DFT results

r2SCAN+rVV10 gives Ba3Sn2 [P43212] an atomic volume of 39.3 A^3/atom.
PBEsol predicts that TlCdRhCl₆ [P312] (ε_biax = +1% in the (101̄0) plane) has an atomic volume of 27.8 A^3/atom.
PET-OMat-S (machine-learned potential) predicts that Cs₄BeBi₂ [R3̄m] has an atomic volume of 54.5 A^3/atom.
r2SCAN predicts that Ag3VCl2F6 [C2/m] has an atomic volume of 16.7 A^3/atom.
PET-MAD-S 1.6+D3(BJ) (machine-learned potential) predicts that Au₃NbTe₄ [P4̄3m] (ε_biax = -1% in the (110) plane) has an atomic volume of 29.1 A^3/atom.
r2SCAN predicts that Mg₂Rh₄Ga₃ [C2/m] has an atomic volume of 14.7 A^3/atom.
HSE06 predicts that ScCa₂TaO₆ [Fm3̄m] has an atomic volume of 12.9 A^3/atom.
r2SCAN gives L10 CoPt (ε_[110] = -1.2%, uniaxial) an atomic volume of 13.3 A^3/atom. Experiment gives unstrained CoPt (P4/mmm) a volume of 13.34 Å³/atom (diffraction).
SCAN+rVV10 gives CrN [I4/mmm] an atomic volume of 8.9 A^3/atom. Experiment gives CrN (Fm-3m) a volume of 8.92 Å³/atom (diffraction).
HSE06 predicts that V₃Mo₅ [P4/mmm] (ε_biax = -0.5% in the (001) plane) has an atomic volume of 14.3 A^3/atom.
SevenNet-l3i5 (machine-learned potential) gives MoCo₂Ni [I4̄m2] an atomic volume of 11.8 A^3/atom.
r2SCAN+rVV10 predicts that C₁₆H₁₂FIO₃S [P1̄] has an atomic volume of 10.8 A^3/atom.
LDA predicts that BaSrGa₄O₈ [P3̄1m] has an atomic volume of 14.0 A^3/atom.
optB86b-vdW+U predicts that Ca₂CuO₂F₂ [I4/mmm] has an atomic volume of 12.6 A^3/atom.
r2SCAN gives ScMg₂Ru [P4mm] an atomic volume of 19.4 A^3/atom.
r2SCAN+SOC predicts that InGeTe2 [R-3m] has an atomic volume of 28.4 A^3/atom.
PBEsol gives CaPtGa₆ [P4/mmm] (ε_biax = +0.5% in the (001) plane) an atomic volume of 18.9 A^3/atom.
r2SCAN predicts that NaTlBaO3 [C2/c] has an atomic volume of 16.3 A^3/atom.
r2SCAN predicts that rhombohedral BiFeO3 [R3c] (-1% biaxial strain in the (0001) plane) has an atomic volume of 12.3 A^3/atom. In experiments on unstrained BiFeO3 (R3c), the volume is 12.46 Å³/atom (298 K, diffraction).
r2SCAN+rVV10 gives C₁₀H₁₅N₉Zn [P1̄] an atomic volume of 9.3 A^3/atom.
r2SCAN predicts that HfNi12Zn3 [P4/mmm] has an atomic volume of 11.4 A^3/atom.
r2SCAN gives Y₃In₄ [R3̄] an atomic volume of 26.2 A^3/atom.
r2SCAN gives HfZr₄O [Cc] an atomic volume of 19.7 A^3/atom.
r2SCAN predicts that Ta₄N [P2/m] has an atomic volume of 15.4 A^3/atom.
HSEsol+SOC gives MoPt2-type VPt₂ an atomic volume of 13.9 A^3/atom. When it is measured, the volume is 14.39 Å³/atom (diffraction).
r2SCAN gives HfTi₅N₅ [C2/m] an atomic volume of 10.8 A^3/atom.
rev-vdW-DF2 predicts that 2H-WTe₂ has an atomic volume of 25.5 A^3/atom.
PET-OMat-S (machine-learned potential) gives Sr₃PtIn₃Sn₂ [P6̄2m] (ε_[0001] = -0.5%, uniaxial) an atomic volume of 28.6 A^3/atom.
SevenNet-l3i5 (machine-learned potential) gives Ni7Cu2 [P-31m] an atomic volume of 11.0 A^3/atom.
r2SCAN predicts that Rh₂Au₃Zn₄ [P3̄m1] has an atomic volume of 14.7 A^3/atom.
r2SCAN predicts that AgPd2AuO4 [P2/m] has an atomic volume of 13.2 A^3/atom.
vdW-DF-cx predicts that LaRhBC [P4/nmm] has an atomic volume of 14.6 A^3/atom.